DFT results

r²SCAN run on La3ThPa2N6 [C2/m] finished: electrons per atom (filled shells, Th 5f) = 0.6, band centre from the Fermi level (filled shells, Th 5f) = -2.79 eV, electrons per atom (filled shells, Pa 6d) = 1.9, band centre from the Fermi level (filled shells, Pa 6d) = -3.77 eV, electrons per atom (filled shells, Pa 5f) = 1.5, band centre from the Fermi level (filled shells, Pa 5f) = -2.35 eV
r2SCAN+rVV10 and r2SCAN run on Rb2OHBr [P21/m, #11] finished: strongest Raman line = 3750 cm-1, strongest Raman line percent of area = 54, strongest Raman line efficiency = 33 ×10⁻⁹ per cm per sr, total Raman efficiency = 61 ×10⁻⁹ per cm per sr, mean electronic permittivity = 2.46
r²SCAN run on AlB2-type MnB2 [P6/mmm, #191] finished: mean linear thermal expansion at 300 K = 8.2 ppm/K, mean linear thermal expansion from 300 to 1000 K = 10.3 ppm/K, fully quasi harmonic thermal expansion at 300 K = 8.5 ppm/K, mean Gruneisen parameter at 300 K = 1.29, thermal pressure at 300 K = 4.4 MPa/K, zero point swelling = 1.05 % of volume; vs experiment: linear thermal expansion coefficient 5.1 10⁻⁶/K (in the basal plane, 300 K, high-temperature X-ray powder diffraction)
PBEsol run on AlInNa2S4 [I-4, #82] finished: elastic constant C13 = 30.36 GPa, elastic constant C33 = 26.54 GPa, elastic constant C44 = 18.55 GPa, Poisson's ratio (Hill average) = 0.351, longitudinal speed of sound in a polycrystal = 4.110 km/s, transverse speed of sound in a polycrystal = 1.966 km/s
r2SCAN+rVV10 run on Sn(NH2)2F2 [C2/m], at 300 K finished: frequency below which heat is carried in 100 nm grains (90%) = 367 cm-1
PET-OMAD-S (machine-learned potential) run on V5Se4 [I4/m], +4.5% uniaxial strain along [100] finished: volume = 15.6 Å³/atom
r2SCAN+D3(BJ) run on InBi [F-43m] (remark: doubtful) finished: energy relative to the P4/nmm structure = -29.74 meV/atom
r²SCAN run on Ir6RhFe [P4/mmm, #123] finished: states at Fermi level with spin-orbit coupling = 0.87 per eV per atom, cohesive energy with spin-orbit coupling = 6.08 eV/atom